Simulation summary

RPBE run on CaAl2Si2O7(OH)2·H2O in Cmcm finished: a-axis lattice constant = 5.971 angstrom, cell length b = 9.037 angstrom, c-axis lattice parameter = 13.371 angstrom; vs experiment: a = 5.852, b = 8.797, c = 13.126 Å (296 K, diffraction, on the paper's own axes)
HSE06 + spin-orbit coupling run on Ag2 Cd1 Se1 Si1 Te3 in #8 finished: thermoelectric power of the undoped crystal at 600 K with density-of-states scattering = -835 μV K⁻¹, thermoelectric power of the undoped crystal at 900 K with density-of-states scattering = -558 μV K⁻¹
r2SCAN+rVV10 run on Cl4 K1 Sc1 in #60 finished: mean Bader effective charge QB of K = 0.88 e, mean Bader effective charge QB of Sc = 2.02 e, mean Bader effective charge QB of Cl = -0.72 e
SCAN+rVV10 run on Ba5 Ga6 in #187, lattice parameters set to Ba5Al6 values finished: density of states within about 0.4 eV of the Fermi energy = 0.582 states/eV per atom
r2SCAN+rVV10 run on Ag1 La1 Se3 Sr1 in #63 (remark: elastically unstable) finished: second-order elastic constant C11 = 100 GPa, second-order elastic constant C12 = 33.8 GPa, second-order elastic constant C13 = 24.6 GPa, second-order elastic constant C22 = 68.3 GPa, second-order elastic constant C23 = 29.7 GPa, second-order elastic constant C33 = 78.2 GPa
r2SCAN meta-GGA run on Ni2 Si1 Y5 in #140 finished: free-carrier plasma energy without interband screening = 2.05 eV, smallest principal Drude plasma energy ħω_p = 1.99 eV, first (lowest) plasmon energy = 13.51 eV, plasmonic figure of merit −ε′/ε″ at 633 nm = 0.19, solar energy absorption of an opaque layer = 43 %, luminous transmittance of a 10 nm thick film = 30 %
r2SCAN+rVV10 run on Ce1 Li1 Na1 Se3 in #11 finished: electric field gradient Vzz at Na = 0.176 ×10²¹ V/m², (Vxx − Vyy)/Vzz at the Na site = 0.51, magnitude of the Na quadrupole coupling constant = 0.443 MHz, position of the highest-frequency peak in the sodium NQR spectrum = 0.231 MHz, electric field gradient Vzz at Li = 0.041 ×10²¹ V/m², (Vxx − Vyy)/Vzz at the Li site = 0.02
r2SCAN with HSE06 band edges run on C3 N6 Y2 in #12, Mg replacing Y (remark: further charges may be stable) finished: acceptor ionization energy (0/-) = 1.04 eV, (0/-) acceptor level below the conduction band = 2.53 eV
r2SCAN+U run on Ba3 Fe2 O9 Rh1 in #186 finished: root-mean-square displacement of oxygen along the c axis at 298 K = 0.089 angstrom, √⟨u_⊥c²⟩ of O at 298 K = 0.088 angstrom
r2SCAN meta-GGA run on Pt3In2 in P63/mmc, neutral Pt vacancy, Pt-rich finished: E_f (unrelaxed) = 1.67 eV, change in net magnetisation = 0.0 μB
DFT (PBEsol) run on Li10SiP2Se12 in P42mc, +1% uniaxial strain along [100] finished: energy difference ΔE with respect to the unstrained lattice = 0.183 meV atom⁻¹, uniaxial stress (+ tensile, − compressive) = 0.272 GPa
HSE06 hybrid DFT run on amorphous In2O3, holes trapped by the film itself, mean over sites (remark: this method missed its lab check; a learned potential made the glass; often inside a band) finished: vertical defect level above Ev, charge state +1 to 0 = 2.17 eV, vertical trap depth below the conduction band edge for q = +1 → 0 = -0.05 eV
a dielectric-dependent hybrid + spin-orbit coupling run on junction between LaScxIn1−xO3 (x = 0.5) and BaSnO3 grown on BaSnO3(001) finished: valence-band edge of LaSc0.5In0.5O3 above that of BaSnO3 = 0.514 eV, calculated Eg(LaSc0.5In0.5O3) = 6.271 eV, calculated Eg(BaSnO3) = 3.031 eV
r2SCAN+rVV10 with HSE06 band edges run on Ag2InAlTe4 in I-4, Sn on In's site finished: luminescence band width at 300 K for capture of a hole by the defect with charge 0 = 0.25 eV
r2SCAN+rVV10 run on F2 Hg1 I2 Tl2 in #12 finished: conduction-band effective mass = 1.70 m_0
r2SCAN with HSE06 band edges run on alpha-CaAlF5 in #15, interstitial H finished: luminescence band width at 300 K for capture of a hole by the defect with charge -1 = 1.17 eV